crystal  space group  functional  result  expt.
rhombohedral ordered ZnTe₀.₂Se₀.₈  R3m  DFT (r2SCAN)  n (E ⊥ c) 2.604; n (E ∥ c) 2.596  -
rhombohedral Cu₃TaTeS₃  R3m  DFT (r2SCAN)  n (E ⊥ c) 2.542; n (E ∥ c) 2.579  -
trigonal ordered Cd₀.₅Zn₀.₅Se₀.₅S₀.₅  P3m1  DFT (r2SCAN)  n (E ⊥ c) 2.414; n (E ∥ c) 2.441  -
rhombohedral YInTeS  R3m  DFT (r2SCAN)  n (E ⊥ c) 2.977; n (E ∥ c) 3.197  -
trigonal SrBr₂·6H₂O  P321  DFT (r2SCAN)  n (E ⊥ c) 1.598; n (E ∥ c) 1.551  refractive index 1.576 (at 589 nm, in the basal plane, grain immersion in white light), refractive index 1.535 (single crystal, at 589 nm, along c)
tetragonal CdGeN₂  I4̄2d  DFT (r2SCAN)  n (E ⊥ c) 2.514; n (E ∥ c) 2.493  -
Y3VO7  C2221  DFT (r2SCAN)  n (E ∥ a) 2.239; index of refraction for b-polarized light 2.279; n (E ∥ c) 2.336  -
MgZnTe2  I-42d  DFT (r2SCAN)  n (E ⊥ c) 2.488; n (E ∥ c) 2.501  -
SnV4O12  C2  DFT (r2SCAN)  refractive index n for polarisation along θ = 73° from z, φ = 0° from x 1.848; index of refraction for b-polarized light 1.904; refractive index n for polarisation along θ = 17° from z, φ = 180° from x 2.074  -
orthorhombic ordered In₀.₅Al₀.₅PSe₄  P222  DFT (r2SCAN)  n (E ∥ a) 2.276; index of refraction for b-polarized light 2.269; n (E ∥ c) 2.212  -
monoclinic BaMg₃TiN₄  Cm  DFT (r2SCAN)  refractive index n for polarisation along θ = 6° from z, φ = 180° from x 2.394; index of refraction for b-polarized light 2.403; refractive index n for polarisation along θ = 84° from z, φ = 0° from x 2.470  -
tetragonal Li₂PbGeS₄  I4̄2m  DFT (r2SCAN)  n (E ⊥ c) 2.584; n (E ∥ c) 2.595  -
orthorhombic La₄O₄Se₂S  Amm2  DFT (r2SCAN)  n (E ∥ a) 3.060; index of refraction for b-polarized light 2.287; n (E ∥ c) 2.213  -
tetragonal SiTe₂  I4̄2d  DFT (r2SCAN)  n (E ⊥ c) 2.861; n (E ∥ c) 2.837  -
tetragonal Ba₄BiAsO  I4mm  DFT (r2SCAN)  n (E ⊥ c) 2.885; n (E ∥ c) 2.804  -
MgAl2Se4  I-42m  DFT (r2SCAN)  n (E ⊥ c) 2.262; n (E ∥ c) 2.189  -
monoclinic SrBiO₂(NO₃)  Cm  DFT (r2SCAN)  refractive index n for polarisation along θ = 2° from z, φ = 180° from x 1.789; index of refraction for b-polarized light 1.844; refractive index n for polarisation along θ = 88° from z, φ = 0° from x 1.924  -
tetragonal Mg₂SiSe₄  I4̄2m  DFT (r2SCAN)  n (E ⊥ c) 2.149; n (E ∥ c) 2.152  -
hexagonal PtS₂  P6₃mc  r2SCAN and r2SCAN+rVV10  n (E ⊥ c) 3.865; n (E ∥ c) 2.741  -
Be2Sn2As3P  C2  DFT (r2SCAN)  refractive index n for polarisation along θ = 79° from z, φ = 0° from x 3.242; index of refraction for b-polarized light 3.362; refractive index n for polarisation along θ = 11° from z, φ = 180° from x 3.366  -
Sr3Mo2N6  Imm2  DFT (r2SCAN)  n (E ∥ a) 2.830; index of refraction for b-polarized light 2.306; n (E ∥ c) 2.421  -